DFT results

HSE06+D3 run on cubic perovskite barium stannate finished: theoretical direct band gap = 3.39 eV; vs experiment: smallest direct gap = 3.1 eV (cubic perovskite, single crystal, optical transmission)
HSE run on SrTa2O6 (Pnma) finished: theoretical direct band gap = 4.82 eV, theoretical band gap in the presence of spin-orbit coupling = 4.81 eV, ρ_calc = 7.63 g cm⁻³, formation energy with respect to competing phases = -28 meV/atom; vs experiment: band gap = 4.4 eV (orthorhombic), band gap = 4.4 eV (powder, diffuse-reflection absorption spectroscopy)
HSE run on Y3AlO6 (Cmc2_1, No. 36) finished: theoretical direct band gap = 6.24 eV, ρ_calc = 4.98 g cm⁻³, formation energy with respect to competing phases = 18 meV/atom
HSE run on C15H10N2O2S (Cc, No. 9) finished: theoretical direct band gap = 3.84 eV, theoretical band gap in the presence of spin-orbit coupling = 3.80 eV
HSE run on K2Sr3Br8 (C2/m, No. 12) finished: theoretical direct band gap = 5.77 eV, theoretical band gap in the presence of spin-orbit coupling = 5.66 eV
HSE run on BaMn(PO4)2 (P-3, No. 147) finished: theoretical direct band gap = 3.72 eV
HSE run on K2P3 (Fmmm, No. 69) finished: theoretical direct band gap = 1.28 eV, theoretical band gap in the presence of spin-orbit coupling = 1.28 eV
HSE run on YPaO4 (I4_1/amd, No. 141) finished: theoretical direct band gap = 4.80 eV, ρ_calc = 8.37 g cm⁻³, formation energy with respect to competing phases = -150 meV/atom